Calculated properties

| Compound | Space group | Case | Method | Remark | Result | experimental value |
|---|---|---|---|---|---|---|
| strontium palladium phosphide Sr$_4$Pd$_5$P$_5$ | Cmcm, No. 63 | - | r2SCAN | - | volume 20 Å³/atom | volume = 20.08 Å³/atom (diffraction) |
| Au2P7 | C2/m | - | r2SCAN | - | formation energy -0.1 eV/atom | - |
| MnNi4 | Immm | - | r2SCAN | - | site moments (Mn) 3.60 μB | Ni0.8Mn0.2 (alloy): ordered moment = 0.98 μB (for Mn, 96 K, in 20 kOe field, neutron diffuse scattering) |
| intermetallic Ba$_6$Zn$_5$ | Immm, No. 71 | - | r2SCAN | - | density 4.69 g/cm³ | - |
| MgCd$_7$SeTe$_7$ | Pmm2, No. 25 | - | M06 | - | calculated smallest direct gap 1.974 eV | - |
| cubic CdS(110)/Sb$_2$Se$_3$(100) | - | - | r2SCAN+rVV10 with HSE06 band edges | - | valence offset (film less substrate) -0.577 eV; conduction offset (film less substrate) 0.192 eV | the interface of CdS with Sb2Se3: conduction band offset = 0.01 eV (Sb2Se3's edge is the higher, film, from valence band offset and separately derived band gaps, HAXPES Kraut method) |
| intermetallic Y$_2$Au$_2$Al$_3$ | C2/m, No. 12 | - | r2SCAN | - | electrons per atom (filled shells, Y 4d) 2.1; band centre from the Fermi level (filled shells, Y 4d) -2.23 eV; electrons per atom (filled shells, Au 5d) 9.5; band centre from the Fermi level (filled shells, Au 5d) -5.56 eV; electrons per atom (filled shells, Al 3p) 2.4; band centre from the Fermi level (filled shells, Al 3p) -3.11 eV | - |
| barium palladium germanide BaPd$_2$Ge | R$\bar{3}$m, No. 166 | - | PET-OMAD-S (machine-learned potential) | - | shear modulus (Hill average) 21.22 GPa; Young's modulus (Hill average) 57.29 GPa; elastic constant C11 121.0 GPa; elastic constant C12 63.76 GPa; elastic constant C13 36.44 GPa; elastic constant C33 80.84 GPa | - |
| Sn2Si3C4Ge | P3m1 | +1% uniaxial strain along [11-20], other dimensions held | HSE06 | - | density of states within about 0.2 eV of the Fermi level 0.079 states/eV per atom; energy relative to the unstrained cell 1.163 meV/atom; uniaxial stress, positive in tension 2.305 GPa | - |
| C$_{30}$H$_{30}$HgN$_4$ | P$\bar{1}$, No. 2 | - | r2SCAN+rVV10 shifted to the HSE06 gap | - | refractive index at long wavelengths 1.95; electronic permittivity 3.81; refractive index at 589 nm 2.14; birefringence at long wavelengths 0.661; birefringence at 589 nm 1.021; onset of direct absorption at 1 per μm 2.52 eV | - |
| BeSnN2 | Pna21 | - | r2SCAN | - | electron Frohlich coupling 0.481; electron polaron binding 42 meV; electron polaron mass 0.26 m_e; hole Frohlich coupling 1.05; hole polaron binding 93 meV | - |
| HgMg$_2$SSe$_2$ | P3m1, No. 156 | - | Hartree-Fock | - | calculated band gap 7.4 eV | - |
| zirconium triiodide (ZrI$_3$) | P6$_3$/mcm, No. 193 | - | r2SCAN+rVV10 | - | interband ε2 (0.5 eV) 1.6; interband ε2 (0.75 eV) 0.80; interband ε2 (1 eV) 0.37; interband ε2 (1.25 eV) 0.21; interband ε2 (1.5 eV) 0.14; interband ε2 (2 eV) 0.18 | - |
| YMoB4 | Pbam | at 600 K | r2SCAN | - | lattice thermal conductivity 17 W/(m K); isotopically pure lattice thermal conductivity 18 W/(m K); lattice thermal conductivity in 100 nm grains 9.3 W/(m K); lattice thermal diffusivity 4.9 mm²/s; isochoric heat capacity 3.45 MJ/(m³ K); heat capacity weighted anharmonic linewidth percent of frequency 1.0 | - |
| Zn3Mn5O8 | Pmc21 | - | r2SCAN+U | - | largest atomic moment 4.02 μB; magnetisation 0.00 T; lead of parallel spins over the best other order -105 meV per magnetic atom | - |
| ordered Hf$_{0.5}$Zr$_{0.5}$O$_2$ | Cmmm, No. 65 | - | r2SCAN | - | field gradient Vzz (Hf) 17.7 ×10²¹ V/m²; field gradient's asymmetry (Hf) 0.68; quadrupole coupling size (Hf) 1438 MHz; highest NQR line (Hf) 293 MHz; field gradient Vzz (Zr) 6.41 ×10²¹ V/m²; field gradient's asymmetry (Zr) 0.83 | - |
| samarium orthoantimonate (SmSbO$_4$) | P$\bar{1}$, No. 2 | - | r2SCANh | - | electronic permittivity 3.90; lowest optical vibration at Γ 72 cm⁻¹; highest vibration at Γ, with the longitudinal shift 808 cm⁻¹ | - |
| sodium strontium tantalum oxide Na$_3$Sr$_2$TaO$_6$ | C2/m, No. 12 | - | r2SCAN | - | energy above hull 22 meV/atom; cohesive energy 5.30 eV/atom; density 5.05 g/cm³; formation energy with spin-orbit coupling -2.649 eV/atom | - |
| Sc2Rh2GaAl3 | Cm | - | r2SCAN | - | formation energy -0.9 eV/atom | - |
| intermetallic LuFe$_6$Sn$_6$(11$\bar{2}$0) surface | P6/mmm, No. 191 | - | r2SCAN | - | work function 4.0 eV | - |
| La2Ti2O7 | P21 | interstitial Ti | DD-RSH-CAM | - | emission width at 300 K (hole capture at charge +3) 0.81 eV | - |
| lithium tantalum oxide LiTa$_{27}$O$_{27}$ | P4/mmm, No. 123 | - | r2SCAN | - | density 13.11 g/cm³; energy above competing phases 62 meV/atom; cohesive energy 7.45 eV/atom; states at Fermi level 0.29 per eV per atom | - |
| amorphous Zn$_{0.46}$Ga$_{0.35}$Sn$_{0.19}$O$_{1.36}$ | - | - | r2SCAN+rVV10 | a learned potential made the glass | harmonic heat capacity (500 K) 0.536 J/(g K); harmonic heat capacity (600 K) 0.553 J/(g K) | - |
| AlSiTe3 | P-31m | - | r2SCAN | - | magnetic moment 0.0 μB/atom | - |
| thallium indium bromide TlIn$_3$Br$_4$ | Cmmm, No. 65 | - | r2SCAN + spin-orbit coupling | - | valence spin splitting 0.00 meV; valence spin splitting coefficient α 0.00 eV Å; conduction spin splitting 0.00 meV; conduction spin splitting coefficient α 0.00 eV Å | - |
| rubidium potassium copper phosphide Rb$_2$KCu$_3$P$_2$ | R$\bar{3}$m, No. 166 | - | MACE-MPA-0 (machine-learned potential) | - | lowest optical phonon at the zone centre (negative if imaginary) 38.69 cm⁻¹ | - |
| amorphous silicon strontium oxynitride (Sr/(Si+Sr) = 0.4, N/(N+O) = 0.28) | - | - | r2SCAN | a learned potential made the glass | formation energy -2.542 eV/atom | - |
| intermetallic YNi | P2$_1$/m, No. 11 | - | PBEsol | - | volume 19 Å³/atom | YNi (Pnma): volume = 20.34 Å³/atom (diffraction) |
| ordered Cs$_{0.4}$Na$_{0.6}$Br | C2/m, No. 12 | - | r2SCAN+rVV10 | - | electron mass (along b) 0.36 m_e; electron mass (at 7° from a) 0.37 m_e; electron mass (at 7° from the normal to the ab plane) 0.38 m_e | - |
| CaSi$_2$O$_5$ | P$\bar{1}$, No. 2 | Cl on the O site, on the 2i (0.07, 0.2, 0.39) site | r2SCAN with HSE06 band edges | - | transition level above valence band (+1/-1) 4.98 eV; transition level below conduction band (+1/-1) 1.95 eV | - |
| barium bismuth vanadium oxide BaBiVO$_5$ | P$\bar{1}$, No. 2 | - | r2SCAN | - | formation energy -2.5 eV/atom | - |
| cesium lead beryllium selenide Cs$_2$PbBe$_2$Se$_4$ | C2/m, No. 12 | - | r2SCAN+rVV10 | - | electron mass (at 9° from a) 0.23 m_e; electron mass (at 9° from the normal to the ab plane) 1.1 m_e; electron mass (along b) 1.3 m_e | - |